Computed values

* zirconium monoarsenide (ZrAs) (Fm-3m): DFT (r2SCAN) (remark: metallic, and in good metals electrons carry most of the heat) κe at 300 K (Wiedemann–Franz, PBEsol) 22 W m-1 K-1, Pugh's ratio B/G 1.86, P-wave velocity VP 5.65 km/s, transverse elastic wave velocity vt 3.16 km/s, average sound velocity 3.52 km/s, Debye temperature 384 K, κL,min 0.89 W m-1 K-1
* TbZnSn (P63/mmc): DFT (r2SCAN) (remark: metallic, and in good metals electrons carry most of the heat) electronic thermal conductivity from the Wiedemann–Franz law at 300 K 24 W m-1 K-1, Pugh's ratio B/G 1.43, P-wave velocity VP 4.10 km/s, transverse elastic wave velocity vt 2.47 km/s, average sound velocity 2.73 km/s, Debye temperature 285 K, κL,min 0.62 W m-1 K-1
* MgHfRuRh (F-43m): DFT (r2SCAN) (remark: metallic, and in good metals electrons carry most of the heat) electronic thermal conductivity from the Wiedemann–Franz law at 300 K 89 W m-1 K-1, Pugh's ratio B/G 2.14, P-wave velocity VP 5.10 km/s, transverse elastic wave velocity vt 2.74 km/s, average sound velocity 3.06 km/s, Debye temperature 363 K, κL,min 0.93 W m-1 K-1
* SrLa3Al8 (P3m1): DFT (r2SCAN) (remark: metallic, and in good metals electrons carry most of the heat) electronic thermal conductivity from the Wiedemann–Franz law at 300 K 11 W m-1 K-1, Pugh's ratio B/G 1.59, P-wave velocity VP 5.20 km/s, transverse elastic wave velocity vt 3.04 km/s, average sound velocity 3.37 km/s, Debye temperature 355 K, κL,min 0.78 W m-1 K-1
* ScNiAl2 (Cmcm): DFT (r2SCAN) (remark: metallic, and in good metals electrons carry most of the heat) electronic thermal conductivity from the Wiedemann–Franz law at 300 K 43 W m-1 K-1, Pugh's ratio B/G 1.56, P-wave velocity VP 7.13 km/s, transverse elastic wave velocity vt 4.19 km/s, average sound velocity 4.64 km/s, Debye temperature 551 K, κL,min 1.4 W m-1 K-1
* La3Pt4 (R-3): DFT (r2SCAN) (remark: metallic, and in good metals electrons carry most of the heat) electronic thermal conductivity from the Wiedemann–Franz law at 300 K 9.1 W m-1 K-1, Pugh's ratio B/G 4.10, P-wave velocity VP 3.26 km/s, transverse elastic wave velocity vt 1.40 km/s, average sound velocity 1.58 km/s, Debye temperature 165 K, κL,min 0.41 W m-1 K-1 [observed: Debye temperature 178 K (with under 20% LaPt₂ impurity, from the heat capacity, on a polycrystal)]
* SrScPt2Ga4 (Amm2): DFT (r2SCAN) (remark: metallic, and in good metals electrons carry most of the heat) electronic thermal conductivity from the Wiedemann–Franz law at 300 K 17 W m-1 K-1, Pugh's ratio B/G 2.35, P-wave velocity VP 3.99 km/s, transverse elastic wave velocity vt 2.08 km/s, average sound velocity 2.33 km/s, Debye temperature 261 K, κL,min 0.64 W m-1 K-1
* ScOsGe (P-62m): DFT (r2SCAN) (remark: metallic, and in good metals electrons carry most of the heat) electronic thermal conductivity from the Wiedemann–Franz law at 300 K 7.9 W m-1 K-1, Pugh's ratio B/G 1.79, P-wave velocity VP 5.43 km/s, transverse elastic wave velocity vt 3.08 km/s, average sound velocity 3.42 km/s, Debye temperature 404 K, κL,min 1.0 W m-1 K-1
* HoAl2 (Fd-3m): DFT (r2SCAN) (remark: metallic, and in good metals electrons carry most of the heat) electronic thermal conductivity from the Wiedemann–Franz law at 300 K 22 W m-1 K-1, Pugh's ratio B/G 1.28, P-wave velocity VP 5.43 km/s, transverse elastic wave velocity vt 3.35 km/s, average sound velocity 3.70 km/s, Debye temperature 407 K, κL,min 0.92 W m-1 K-1
* manganese monogermanide (MnGe) (P6/mmm): DFT (r2SCAN) (remark: metallic, and in good metals electrons carry most of the heat) κe at 300 K (Wiedemann–Franz, PBEsol) 32 W m-1 K-1, Pugh's ratio B/G 1.51, P-wave velocity VP 5.87 km/s, transverse elastic wave velocity vt 3.48 km/s, average sound velocity 3.86 km/s, Debye temperature 463 K, κL,min 1.2 W m-1 K-1
* Pd4CuGaP (P4/mmm): DFT (r2SCAN) (remark: metallic, and in good metals electrons carry most of the heat) κe at 300 K (Wiedemann–Franz, PBEsol) 62 W m-1 K-1, Pugh's ratio B/G 3.53, P-wave velocity VP 4.95 km/s, transverse elastic wave velocity vt 2.25 km/s, average sound velocity 2.53 km/s, Debye temperature 310 K, κL,min 0.89 W m-1 K-1
* ZrNi2Zn3 (P6/mmm): DFT (r2SCAN) (remark: metallic, and in good metals electrons carry most of the heat) electronic thermal conductivity from the Wiedemann–Franz law at 300 K 24 W m-1 K-1, Pugh's ratio B/G 2.21, P-wave velocity VP 5.45 km/s, transverse elastic wave velocity vt 2.90 km/s, average sound velocity 3.24 km/s, Debye temperature 400 K, κL,min 1.1 W m-1 K-1
* La2Ni4GeP3 (P-4m2): DFT (r2SCAN) (remark: metallic, and in good metals electrons carry most of the heat) electronic thermal conductivity from the Wiedemann–Franz law at 300 K 16 W m-1 K-1, Pugh's ratio B/G 1.92, P-wave velocity VP 5.67 km/s, transverse elastic wave velocity vt 3.15 km/s, average sound velocity 3.50 km/s, Debye temperature 416 K, κL,min 1.1 W m-1 K-1 [observed: LaNi2P1.5Ge0.5 (alloy, I4/mmm): Debye temperature 394 K (calorimetric, T^3 term of heat capacity)]
* TaNbPd (P4/nmm): DFT (r2SCAN) (remark: metallic, and in good metals electrons carry most of the heat) electronic thermal conductivity from the Wiedemann–Franz law at 300 K 37 W m-1 K-1, Pugh's ratio B/G 3.14, P-wave velocity VP 4.80 km/s, transverse elastic wave velocity vt 2.27 km/s, average sound velocity 2.55 km/s, Debye temperature 296 K, κL,min 0.79 W m-1 K-1
* hexagonal tantalum disilicide, T = 300 K: DFT (r2SCAN) (remark: metallic, and in good metals electrons carry most of the heat; the lattice part leaves out scattering by electrons, so may be too high) electronic thermal conductivity from the Wiedemann–Franz law at 300 K 25 W m-1 K-1, phonon thermal conductivity 20 W m-1 K-1, lattice thermal conductivity without isotope scattering 20 W m-1 K-1, polycrystalline lattice thermal conductivity (100 nm grain size) 8.3 W m-1 K-1, phonon thermal diffusivity 7.8 mm²/s, isochoric volumetric heat capacity 2.50 MJ/(m³ K), anharmonic linewidth/frequency (heat-capacity-weighted, %) 0.54 [observed: thermal conductivity 0.38 W/(cm K) (hexagonal)]
* BaLaN4 (C2): DFT (r2SCAN) (remark: metallic, and in good metals electrons carry most of the heat) electronic thermal conductivity from the Wiedemann–Franz law at 300 K 29 W m-1 K-1, Pugh's ratio B/G 2.25, P-wave velocity VP 4.75 km/s, transverse elastic wave velocity vt 2.51 km/s, average sound velocity 2.81 km/s, Debye temperature 330 K, κL,min 0.85 W m-1 K-1
* keithconnite (Pd20Te7): DFT (r2SCAN) (remark: metallic, and in good metals electrons carry most of the heat) κe at 300 K (Wiedemann–Franz, PBEsol) 7.5 W m-1 K-1, Pugh's ratio B/G 5.37, P-wave velocity VP 3.79 km/s, transverse elastic wave velocity vt 1.46 km/s, average sound velocity 1.66 km/s, Debye temperature 191 K, κL,min 0.56 W m-1 K-1
* TaIrGa (P-62m): DFT (r2SCAN) (remark: metallic, and in good metals electrons carry most of the heat) electronic thermal conductivity from the Wiedemann–Franz law at 300 K 11 W m-1 K-1, Pugh's ratio B/G 2.20, P-wave velocity VP 4.95 km/s, transverse elastic wave velocity vt 2.63 km/s, average sound velocity 2.94 km/s, Debye temperature 352 K, κL,min 0.92 W m-1 K-1
* Sc5Ge3 (P63/mcm), at 300 K: DFT (r2SCAN) (remark: metallic, and in good metals electrons carry most of the heat; the lattice part leaves out scattering by electrons, so may be too high) electronic thermal conductivity from the Wiedemann–Franz law at 300 K 8.5 W m-1 K-1, a-axis phonon thermal conductivity κph 7.2 W m-1 K-1, LTC along the b-axis 7.2 W m-1 K-1, κL,c 6.8 W m-1 K-1
* Sr2NiCuSb2 (P-6m2): r2SCAN+rVV10 (remark: metallic, and in good metals electrons carry most of the heat) Wiedemann–Franz estimate of the electron thermal conductivity in r2SCAN at 300 K 30 W m-1 K-1, Pugh's ratio B/G 1.78, P-wave velocity VP 4.21 km/s, transverse elastic wave velocity vt 2.38 km/s, average sound velocity 2.65 km/s, Debye temperature 269 K, κL,min 0.58 W m-1 K-1
* Hf5Si3 (P63/mcm), T = 300 K: DFT (r2SCAN) (remark: metallic, and in good metals electrons carry most of the heat; the lattice part leaves out scattering by electrons, so may be too high) electronic thermal conductivity from the Wiedemann–Franz law at 300 K 20 W m-1 K-1, phonon thermal conductivity 18 W m-1 K-1, lattice thermal conductivity without isotope scattering 19 W m-1 K-1, polycrystalline lattice thermal conductivity (100 nm grain size) 8.5 W m-1 K-1, phonon thermal diffusivity 8.8 mm²/s, isochoric volumetric heat capacity 2.07 MJ/(m³ K), anharmonic linewidth/frequency (heat-capacity-weighted, %) 0.75
* CuIn2 (Fm-3m): DFT (r2SCAN) (remark: metallic, and in good metals electrons carry most of the heat) electronic thermal conductivity from the Wiedemann–Franz law at 300 K 150 W m-1 K-1, Pugh's ratio B/G 2.09, P-wave velocity VP 3.84 km/s, transverse elastic wave velocity vt 2.08 km/s, average sound velocity 2.32 km/s, Debye temperature 251 K, κL,min 0.59 W m-1 K-1
* anti-rutile dititanium nitride: DFT (r2SCAN) (remark: metallic, and in good metals electrons carry most of the heat) electronic thermal conductivity from the Wiedemann–Franz law at 300 K 32 W m-1 K-1, Pugh's ratio B/G 1.77, P-wave velocity VP 8.76 km/s, transverse elastic wave velocity vt 4.98 km/s, average sound velocity 5.53 km/s, Debye temperature 714 K, κL,min 2.0 W m-1 K-1
* Ta2Mo3 (I4/mmm): DFT (r2SCAN) (remark: metallic, and in good metals electrons carry most of the heat) electronic thermal conductivity from the Wiedemann–Franz law at 300 K 130 W m-1 K-1, Pugh's ratio B/G 2.47, P-wave velocity VP 5.39 km/s, transverse elastic wave velocity vt 2.76 km/s, average sound velocity 3.10 km/s, Debye temperature 363 K, κL,min 0.94 W m-1 K-1